| formula | space group | case | functional | remark | result | lab value |
|---|---|---|---|---|---|---|
| Sc8CoGa2 | C2/m | - | DFT (r2SCAN) | - | Sc 3d projected DOS at the Fermi level (states/eV per Sc atom) 0.89; Co 3d projected DOS at the Fermi level (states/eV per Co atom) 0.29; Ga 4s projected DOS at the Fermi level (states/eV per Ga atom) 0.010; Ga 4p projected DOS at the Fermi level (states/eV per Ga atom) 0.19 | - |
| C4H12N14O2 | P21/c, no. 14 | - | r2SCAN+rVV10 shifted to the HSE06 gap | - | real part of the refractive index at 589 nm with the electric field 14° off the a axis 1.56; refractive index for 589 nm light polarised parallel to the b-axis 1.88; index of refraction at 589 nm for light polarized 23° from the c-axis 1.92 | - |
| SrRuO3 | Cmcm | - | DFT (r2SCAN) | - | c-axis electron effective mass 0.57 mₑ; a-axis electron effective mass 2.0 mₑ; effective mass of electrons along the crystallographic b axis 21 mₑ | - |
| W2AlNiO8 | P1, no. 1 | - | r2SCAN+U | - | net magnetic moment μ 0.00 μB per atom | - |
| A15-type V3Ge | - | -0.5% uniaxial deformation along [001] | WC | - | computed band gap 0.00 eV | unstrained V3Ge (Pm-3n): band gap 0 eV (a metal, no gap) |
| Mg4Te3O | P-43m, no. 215 | - | r2SCAN+rVV10 | - | computed lowest direct bandgap 0.800 eV | - |
| SnBaI4 | C2/m, no. 12 | - | r2SCAN+rVV10 shifted to the HSE06 gap | - | refractive index at 589 nm normal to the bc plane 2.30; n (E ∥ c, λ = 589 nm) 2.37; refractive index for 589 nm light polarised parallel to the b-axis 2.41 | - |
| CuNiCoF6 | C2/c | - | r2SCAN+U | - | net magnetic moment μ 0.44 μB per atom | - |
| GaAu2NiO6 | C2/c, no. 15 | - | r2SCAN+U | - | K0 158 GPa | - |
| CsHSe | P21/m | - | SCAN | - | electron band mass 0.37 mₑ | - |
| Zn5Au2Ba | Immm, no. 71 | - | DFT (r2SCAN) | - | principal EFG component Vzz at the Ba site 9.30 ×10²¹ V/m²; electric field gradient asymmetry η at the barium nucleus 0.46; magnitude of the Ba quadrupole coupling constant 53.1 MHz; maximum barium nuclear quadrupole resonance (NQR) frequency 27.4 MHz | - |
| Sn2BaS5 | Pccn, no. 56 | (011) surface, terminated by S over S and S | r2SCAN+rVV10 | - | out-of-plane displacement of outer sulfur atoms (positive away from the slab centre) 0.05 Å | - |
| vanadium dioxyfluoride | Cc, no. 9 | evaluated at temperature T = 600 K | DFT (r2SCAN) | - | median phonon group velocity (heat-carrying modes, minimum-κ direction) 2.2 km s⁻¹; median τph (heat carriers, lowest-κ direction) 0.65 ps | - |
| aluminum antimonide | P42/mnm, no. 136 | - | r2SCAN+rVV10 | - | n(Al 3p) per atom summed over filled states 1.9; n(Sb 5s) per atom summed over filled states 1.4; occupied Sb 5s band center relative to the valence band maximum -9.46 eV; n(Sb 5p) per atom summed over filled states 3.7; occupied Sb 5p band center relative to the valence band maximum -2.56 eV | - |
| BiFr3F8 | P63mc, no. 186 | - | DFT (r2SCAN) | - | average Bader volume per Fr atom 39.8 Å^3; average Bader volume per Bi atom 11.6 Å^3; average Bader volume per F atom 16.7 Å^3 | - |
| TiNbSi | P-62m, no. 189 | - | hybrid DFT (HSE06) | - | DOS near EF (about ±0.2 eV) 0.418 states/eV per atom | - |
| ScPdNS | P4/mmm | on the lattice of ScNiNS | PBEsol+DMFT | - | computed band gap 0.00 eV | - |
| Sr7Au5 | C2/m | - | DFT (r2SCAN) | - | K0 30 GPa | - |
| Si(100) with an YPb2 overlayer | - | - | DFT (r2SCAN) | - | interfacial energy γ 0.29 J/m² | - |
| Au4Sr4As3P | Imm2, no. 44 | biaxially strained by -0.5% in the (001) plane | DFT (PBEsol) | - | lowest zone-centre optic mode frequency (negative when imaginary) 18.90 cm⁻¹ | - |
| C15 Co2Nb | - | - | r2SCAN0 | in its own antiferromagnetic order | net magnetic moment μ 0.00 μB per atom | - |
| gallium phosphate | C2/m, no. 12 | - | DFT (r2SCAN) | - | computed band gap 3.80 eV | GaPO4 (P3121): band gap 7.1 eV |
| Cu4NbTi | Immm, no. 71 | - | DFT (r2SCAN) | - | λep 0.34; partial λ of the lowest three phonon branches relative to λ_tot 16 %; Tc 0.00 K; superconducting critical temperature Tc (anisotropic calculation) 0.24 K; electronic heat capacity coefficient renormalised by electron-phonon coupling 7.8 mJ/(K² mol of formula units); density of states at the Fermi level for both spins 0.41 per eV per atom | - |
| bismuth monosulfide | P-3m1, no. 164 | - | r2SCAN+rVV10 | - | DOS at the Fermi level 0.086 per eV per atom | - |